DFT results

rhombohedral Sb(0001)/tetragonal Sr3Ti2O7(001) interface by r²SCAN+rVV10 (remark: this method failed a lab check: work of separation) => work of separation 0.34 J/m²
K7(P6O18)(NO3)·H2O [P1] by r²SCAN => mean Bader basin volume (K) 20.3 Å³, mean Bader basin volume (P) 3.0 Å³, mean Bader basin volume (N) 5.6 Å³, mean Bader basin volume (H) 1.9 Å³, mean Bader basin volume (O) 17.5 Å³
barium nickel oxide BaNiO3 [P6_3cm], temperature: 300 by r²SCAN => lattice thermal conductivity along c at 300 K by the Boltzmann equation in r2SCAN 38.74 W/(m K)
AgAsF6 [Fm-3m] by r²SCAN shifted to the HSE06 gap => onset of direct absorption at 10 per μm 5.73 eV, direct absorption at 589 nm 0.00 per μm, efficiency of an ideal solar cell 0.5 μm thick by direct absorption 0.0 %
LaSiAs3 [Pna21] by r²SCAN => bulk modulus 57 GPa
Cd4Te2SeS [I-42m], F-on-Te substitution (F_Te) by r²SCAN+rVV10 with HSE06 band edges => transition level above valence band (+1/-1) 1.10 eV, transition level below conduction band (+1/-1) 0.28 eV
Sb2OSe2 [C2/m] by r²SCAN+rVV10 => volume 23.9 Å³ per atom
Ag2CrSe2F [Pmmn] by r²SCAN => magnetisation 0.32 T
calcium fluoride CaF2 [P-62m] by r²SCAN => shear modulus 47 GPa, Young's modulus 122 GPa [experimental value: CaF2 (Fm-3m): Young's modulus = 110 GPa; CaF2 (fluorite, Fm-3m): shear modulus = 44.4 GPa]
Sc6InS4 [Cmcm] by r²SCAN => superconducting gap 0.029 meV, London penetration depth 110 nm, coherence length 1400 nm, Sommerfeld coefficient with phonon enhancement 18 mJ/(K² mol of formula units), states of both spins at Fermi level 0.51 per eV per atom, plasma energy 2.2 eV
lithium cadmium iron chloride Li2CdFeCl6 [P1] by r²SCAN+U => mean electron effective mass 5.10 electron masses
lanthanum indium telluride La5InTe4 [I4/m] by r²SCAN+rVV10 => formation energy -1.61 eV per atom
rhombohedral BaTiO3(11-20) with a cubic SrF2(110) overlayer by r²SCAN+rVV10 with HSE06 band edges => valence offset (film less substrate) -3.01 eV, conduction offset (film less substrate) 2.39 eV
BaCo2Si2O7 [C2/c] by r²SCAN+U => largest atomic moment 2.56 μB, magnetisation 0.00 T, lead of parallel spins over the best other order -6 meV per magnetic atom
Zn3As2O8 [P-1] by GGA-PBEsol => onset of strong absorption (10 per μm) 3.759 eV, reflectance at 589 nm 12.82 %, refractive index at 589 nm 2.115, extinction coefficient at 589 nm 0.003, refractive index at 193 nm 2.103, extinction coefficient at 193 nm 0.645
Ta-Co compound Ta2Co [I4/mcm], Au-on-Co substitution (Au_Co), 1/8 substitution by r²SCAN => substitution energy 0.77 eV
W-Pt-Ni compound WPtNi [I4mm], (110) slab, 9.6-Å-thick slab by GGA-PBEsol => density of states within about 0.2 eV of the Fermi level 0.938 states/eV per atom
CeBiOS2 [P4/nmm] by r²SCAN+rVV10 => plasma frequency 2.76 eV, rms Fermi velocity 2.79 ×10⁵ m/s, resistivity times mean free path 35.2 ×10⁻¹⁶ Ω m², lowest plasma frequency 0.26 eV, highest plasma frequency 3.37 eV, resistivity times mean free path along best axis 23.8 ×10⁻¹⁶ Ω m²
KLi2PSe4 [I-42m] by HSE => theoretical band gap 2.31 eV
Y2Au2Ga [Cmmm] by r²SCAN => lattice constant a 4.468 Å, lattice constant b 14.07 Å, lattice constant c 3.529 Å, density 9.601 g/cm³, mean distance to the nearest neighbour 2.811 Å
strontium tantalum oxide Sr4Ta2O9 [P2_1/c] by HSE => theoretical band gap 5.30 eV [experimental value: Sr4Ta2O9 (cubic): band gap = 4.81 eV (powder)]
Fe-Co-Ni compound Fe2CoNi [Fm-3m], double counting: fixed, bands: pbesol, kelvin: 600 by PBEsol+DMFT at 600 K with a fixed double counting => magnetic ions' share of the states at the poorer edge of the gap by DMFT, taken as 0 if there is no gap or a wide band sets it 0.00 %, mean lasting moment of the Fe atoms by DMFT 2.45 μB
cobalt vanadium oxide Co2V2O7 [P2_1/c] by r²SCAN+U => shear modulus 50.9 GPa, Young's modulus 132 GPa, Poisson ratio 0.30, density 4.28 g/cm³, hydrostatic bulk modulus 108 GPa, universal anisotropy index 0.12
Ba-Rh-Sn compound Ba2Rh3Sn [R-3m] by r²SCAN (remark: metallic, and in good metals electrons carry most of the heat) => bulk over shear modulus 2.54, longitudinal sound speed 3.88 km/s, transverse sound speed 1.97 km/s, mean sound speed 2.21 km/s, Debye temperature 235 K, minimum lattice thermal conductivity 0.55 W/(m K)
Ti-Ta-Ir compound Ti3TaIr2 [Cmmm] by DFT-LDA => theoretical band gap 0.00 eV
C4H14F2N2O10P2U2 (100) [P-1], O-terminated, with half a plane of F and H beneath by r²SCAN+rVV10 => filled surface states above valence top 0.10 eV, tensile surface stress averaged over directions -0.1 N/m
K3BAs2 [C2/c] by r²SCAN+rVV10 (remark: without LO-TO splitting) => highest zone-center phonon frequency 1000 cm⁻¹
V-W-Mo compound V3WMo [C2/m] by r²SCAN => resistivity times mean free path along worst axis 7.98 ×10⁻¹⁶ Ω m²
Na2ThPbSeS3 [Pm] by GGA-PBEsol (remark: doubtful) => hole mass (harmonic mean over directions) 0.807 m_e
Zr2N2Po [I4/mmm] by r²SCAN => volume 18.1 Å³ per atom
SrAlGeO3(BO3) [P-3], temperature: 300 by Boltzmann equation in PET-MAD, on a structure that the potential relaxed and DFT didn't => share of the lattice thermal conductivity that is tunnelling between modes at 300 K by the Boltzmann equation in a learned potential 6.48 %, share of the heat-carrying phonons' scattering that is by four-phonon collisions at 300 K by the Boltzmann equation in a learned potential 5.1 %, free path beyond which half of the heat is carried at 300 K by the Boltzmann equation in a learned potential 17.5 nm, lattice thermal conductivity along a at 300 K by the Boltzmann equation in a learned potential 7.98 W/(m K), lattice thermal conductivity along b at 300 K by the Boltzmann equation in a learned potential 7.98 W/(m K), lattice thermal conductivity along c at 300 K by the Boltzmann equation in a learned potential 2.91 W/(m K)
zircon-type DyVO4, single point on the r2SCAN geometry by mTASK (remark: 4f levels left out) => theoretical band gap 4.13 eV [experimental value: optical gap = 3.72 eV (roughly, at an unstated temperature, by diffuse reflectance, on a polycrystal)]